Task: estimate the r2SCAN result for intermetallic ScTaNi₄Al₂ (P4/mmm, no. 123).
Answer: electrons per atom (filled shells, Al 3p) 2.7 and band centre from the Fermi level (filled shells, Al 3p) -3.47 eV

Q: What does r2SCAN+rVV10 give for C<sub>10</sub>H<sub>6</sub>CdN<sub>10</sub>O<sub>6</sub> (#15)?
A: The formation energy is -0.02 eV/atom.

Q: What does r2SCAN give for Sc<sub>3</sub>GeTe<sub>2</sub> (#166)?
A: The density is 5.30 g/cm³, the energy above competing phases is -6 meV/atom, the cohesive energy is 4.68 eV/atom and the states at Fermi level is 0.52 per eV per atom.

Q: What does r2SCAN+U give for FeSbO<sub>4</sub> (iron antimonate) (#65) (T = 300 K)?
A: The frequency below which heat is carried in 100 nm grains (50%) is 143 cm-1 and the frequency below which heat is carried in 100 nm grains (90%) is 317 cm-1.

Task: estimate the r2SCAN result for Mg<sub>3</sub>TiVN<sub>5</sub> (#4).
Answer: magnetic moment 0.00 μB/atom

Task: estimate the PBEsol result for InGa3N4 (R3m) (+4.5% shear strain between [0001] and [1-100]).
Answer: calculated smallest direct gap 0.523 eV
In the lab, InGa3N4 (alloy, P63mc) shows a band gap of 2.55 eV (film, 105 nm, 295 K, optical transmission).

Q: What does PBEsol+DMFT at 600 K with a fixed double counting give for Fe<sub>3</sub>Au (#123)?
A: The magnetic ions' share of the states at the poorer edge of the gap by DMFT, taken as 0 if there is no gap or a wide band sets it is 0.00 %.

Task: estimate the r2SCAN result for Nb4InB2As (P-6m2).
Answer: colour CIELAB (L*) 75, colour CIELAB (a*) -1, colour CIELAB (b*) -1 and colour CIELAB (C*) 1

Task: estimate the r2SCAN+U result for Fr2KMoF6 (Fm-3m).
Answer: energy above hull 0.0 meV/atom, density 5.74 g/cm³ and formation energy with spin-orbit coupling -3.004 eV/atom

Task: estimate the r2SCAN+U result for FeCrTeO6 (P42nm).
Answer: shear modulus 108 GPa, Young's modulus 277 GPa, Poisson ratio 0.28, density 5.76 g/cm³, hydrostatic bulk modulus 210 GPa and universal anisotropy index 1.3

Task: estimate the r2SCAN+rVV10 result for trigonal MgAl<sub>2</sub>C<sub>2</sub>(0001) on cubic InAs(110).
Answer: work of separation 0.72 J/m², shortest distance across 2.41 Å and interface dipole -0.80 eV

Q: What does GLLB-SC give for CsKLi<sub>2</sub>ZrSe<sub>4</sub> (#3) (-1% [100] uniaxial strain)?
A: The calculated smallest direct gap is 4.297 eV.

Q: What does r2SCAN give for Ti2MoMn3 (P4/mmm)?
A: The elastic constant (C11) is 393 GPa, the elastic constant (C12) is 108 GPa, the elastic constant (C13) is 91.0 GPa, the elastic constant (C33) is 337 GPa, the elastic constant (C44) is 80.5 GPa and the elastic constant (C66) is 83.5 GPa.

Task: estimate the r2SCAN result for La<sub>2</sub>GaAlO<sub>6</sub> (#148).
Answer: electronic permittivity 4.48, lowest optical vibration at Γ 48 cm⁻¹, highest vibration at Γ, with the longitudinal shift 743 cm⁻¹ and mean frequency of the polar vibrations 182 cm⁻¹

Q: What does r2SCAN+rVV10 give for Bi<sub>4</sub>Te<sub>5</sub>S (#166)?
A: The bulk modulus is 30 GPa.

Task: estimate the HSE06 + SOC result for low-temperature monoclinic barium bismuthate (#14).
Answer: undoped Seebeck coefficient (600 K) -160 μV/K and undoped Seebeck coefficient (900 K) -114 μV/K

Task: estimate the r2SCAN+rVV10 result for CoTaTe<sub>5</sub> (#63).
Answer: states at the Fermi level per eV per atom of its element (Co 3d) 0.55, states at the Fermi level per eV per atom of its element (Ta 5d) 0.39, states at the Fermi level per eV per atom of its element (Te 5s) 0.009 and states at the Fermi level per eV per atom of its element (Te 5p) 0.34

Task: estimate the HSE06 + SOC result for In<sub>2</sub>SnTe<sub>4</sub> (#82).
Answer: undoped Seebeck coefficient (a, 600 K) 163 μV/K, undoped Seebeck coefficient (a, 900 K) 104 μV/K, undoped Seebeck coefficient (c, 600 K) -566 μV/K and undoped Seebeck coefficient (c, 900 K) -399 μV/K

Q: What does r2SCAN+U give for SrMgV(PO<sub>4</sub>)<sub>2</sub> (#2)?
A: The rms displacement at 298 K (O, a) is 0.089 Å, the rms displacement at 298 K (O, b) is 0.097 Å and the rms displacement at 298 K (O, c) is 0.096 Å.

Task: estimate the PBEsol result for Fe<sub>6</sub>SiGe (#115) (2/2 superlattice).
Answer: formation energy -0.22 eV/atom

Task: estimate the r2SCAN result for Sr<sub>2</sub>YGaS<sub>5</sub> (#36).
Answer: highest phonon frequency 406 cm-1, highest longitudinal phonon frequency at gamma 406 cm-1, mean phonon frequency 187 cm-1, Debye temperature of the mean phonon frequency 358 K, widest phonon gap 35 cm-1 and zero point energy 34.7 meV/atom

Task: estimate the r2SCAN+U result for β′-molybdenum trioxide.
Answer: Fröhlich coupling α of the electrons 2.48, binding of the electrons' large polaron 169.9 meV, mass of the electrons' large polaron 1.380 mₑ, electronic permittivity behind the polarons 5.43 and mean energy of the longitudinal polar phonons 68 meV

Task: estimate the r2SCAN result for NaGe6As6 (C2/m).
Answer: absorption of a small sphere in water (400 to 700 nm) 5.8 μm²/μm³ and absorption of a small sphere in water (700 to 1350 nm) 5.5 μm²/μm³

Task: estimate the r2SCAN+U shifted to the HSE06 gap result for Cu<sub>2</sub>GaCrO<sub>4</sub> (#164).
Answer: refractive index at long wavelengths 2.29, electronic permittivity 5.26, refractive index at 589 nm 2.41, birefringence at long wavelengths 0.218, birefringence at 589 nm 0.280 and Abbe number 15